Calculated properties

- SrF₂(110) (Fm3̄m)/RbLaO₂(101̄4) (R3̄m) heterojunction: r2SCAN+rVV10 with HSE06 band edges valence band offset ΔE_v (positive if lower in RbLaO₂) -3.68 eV, conduction band offset ΔE_c (positive if lower in RbLaO₂) 0.650 eV
- Li₂CaSiO₄ [I4̄2m, no. 121], T = 600 K: DFT (r2SCAN) median MFP of heat-carrying phonons 8.1 nm, median velocity of the phonons responsible for heat conduction 4.3 km s⁻¹, median lifetime of heat-carrying phonons 1.5 ps
- Mg₂Co₃CrS₈ [R3̄m, no. 166]: DFT (r2SCAN) electron density-of-states effective mass 1.8 m_0, N_c at room temperature 6.2e+19 cm^-3, spacing of the two lowest conduction bands in the spin channel of the CBM 0.07 eV, m_h* 5.4 m_0, hole DOS effective mass 11 m_0, effective DOS N_v (T = 300 K) 8.7e+20 cm^-3
- BaAl₂Si₂ [Pnma, no. 62], electron transport: r2SCAN+SOC (remark: The undoped crystal's own electrons and holes change the coefficient by 10 μV/K or more up to 10²⁰ per cm³ at 300 K, up to 10²⁰ at 600 K and up to 10²⁰ at 900 K, and the second set's often at heavier doping and lower temperature too. Those values, of which some even have their sign reversed, hang on the overlap, and on giving electrons and holes the same relaxation time. r2SCAN can close a real gap. HSE06 gives these bands no gap) Seebeck coefficient at 900 K and a carrier concentration of 1e+18 cm⁻³ -14 uV/K, Seebeck coefficient at 900 K and a carrier concentration of 1e+19 cm⁻³ -16 uV/K, Seebeck coefficient at 900 K and a carrier concentration of 1e+20 cm⁻³ -31 uV/K, Seebeck coefficient at 900 K and a carrier concentration of 1e+21 cm⁻³ -49 uV/K
- Mn₂FeGa₃ [Cmce, no. 64]: DFT (r2SCAN) bulk elastic modulus 113 GPa
- Li₃TlTiSe₄ [P4̄3m, no. 215]: r2SCAN+rVV10 distance to the convex hull 67 meV/atom, crystal binding energy relative to isolated atoms 3.71 eV/atom, crystallographic density D_x 3.88 g/cm^3, E_form (SOC) -1.143 eV/atom
- PtGe₂ [Pnnm, no. 58]: r2SCAN+rVV10 net magnetization 0.0 μB per atom
- Ga₂BAs₂Sb [Imm2, no. 44]: PET-OMat-S+D3(BJ) (machine-learned potential) E_form 0.0 eV/atom
- Na₃HgF₆ [R3, no. 146], at a pressure of 4 GPa: BLYP cell volume per atom 14 A^3/atom
- Ni₃Cu [C2/m, no. 12], (010) surface, thickness t = 7.4 Å: HISS (remark: doubtful: the run may have ended in a false, metastable or unconverged electronic or spin state) net magnetization 0.7 μB per atom
- Bi₂MgMnO₆ [P2₁/c, no. 14]: r2SCAN+U bulk elastic modulus 111 GPa
- Rh₅BeGa₄ [P4/mmm, no. 123]: DFT (r2SCAN) real permittivity ε′ at 633 nm 3.9, imaginary part of the dielectric function at 633 nm 17
- ordered Mg₀.₂₅Hg₀.₇₅Te [I4̄2m, no. 121], electron transport: r2SCAN+SOC (remark: The undoped crystal's own electrons and holes change the coefficient by 10 μV/K or more up to 10¹⁸ per cm³ at 600 K and up to 10¹⁸ at 900 K, and the second set's often at heavier doping and lower temperature too. Those values hang on the gap, and on giving electrons and holes the same relaxation time. r2SCAN usually makes a gap too narrow. HSE06 gives these bands a gap of 0.54 eV) Seebeck coefficient at 600 K and a carrier concentration of 1e+18 cm⁻³ -155 uV/K, Seebeck coefficient at 600 K and a carrier concentration of 1e+19 cm⁻³ -83 uV/K
- Ca3Si8P14 [P21/c], Si vacancy, site 4e at 0.08 0.19 0.46: r2SCAN with HSE06 band edges (remark: further charges may be stable) number of unpaired electrons per defect of charge +1 1, number of unpaired electrons per defect of charge 0 0.00
- angelellite (Fe₄O₃(AsO₄)₂): r2SCAN+U √⟨u²⟩ per Cartesian component for Fe at 0 K 0.040 Å, √⟨u²⟩ per Cartesian component for As at 0 K 0.034 Å, √⟨u²⟩ per Cartesian component for O at 0 K 0.056 Å
- chalcopyrite AgAlS₂ [I4̄2d, no. 122], T = 300 K: DFT (r2SCAN) third-order anharmonic force in classically sampled thermal configurations as a percent of the harmonic force 21, four-phonon scattering as a percentage of all scattering of heat-carrying phonons 30, percentage contribution of tunneling to thermal conductivity 15
- Na2NiPdF8 [Cmmm]: r2SCAN+U paramagnetic Curie temperature θ_p -0.060 K
- TlAg₂LaCl₆ [R3, no. 146]: r2SCAN+rVV10 E_form -1.6 eV/atom
- β-CoSO₄: r2SCAN+U Néel temperature 18 K, molecular-field ordering temperature 23 K, paramagnetic Curie temperature θ_p -26 K, magnon bandwidth 4.2 meV, spin-wave velocity along the fastest direction 2.4 km s⁻¹; vs experiment: Néel temperature 12 K (β), Curie-Weiss temperature -52 K (β)
- Se [C2/m, no. 12], at a pressure of 1 GPa: rVV10 lowest optical-branch frequency at the BZ center (negative for an imaginary mode) 21.02 1/cm
- Ag₂WO₄ [Pnn2, no. 34]: HSEsol theoretical band-gap energy 3.3 eV; vs experiment: optical gap 3.22 eV (at an unstated temperature, on a commercial sample)
- C₂₂H₁₀O₄ [P1̄, no. 2]: r2SCAN+rVV10 number of electrons in occupied 2p states per C atom 2.7, barycentre of the filled part of the C 2p band referenced to the valence band edge E_v -4.54 eV, number of electrons in occupied 1s states per H atom 0.7, barycentre of the filled part of the H 1s band referenced to the valence band edge E_v -5.23 eV, number of electrons in occupied 2p states per O atom 4.6, barycentre of the filled part of the O 2p band referenced to the valence band edge E_v -2.90 eV
- Sr2La3Sn4 [P21/c]: DFT (r2SCAN) ρλ along the worst axis 202 ×10⁻¹⁶ Ω m², spin polarization P of the electric current 78 %
- hexagonal MnSb: DFT (r2SCAN) average on-site harmonic force constant for manganese 94 N/m, average on-site harmonic force constant for antimony 97 N/m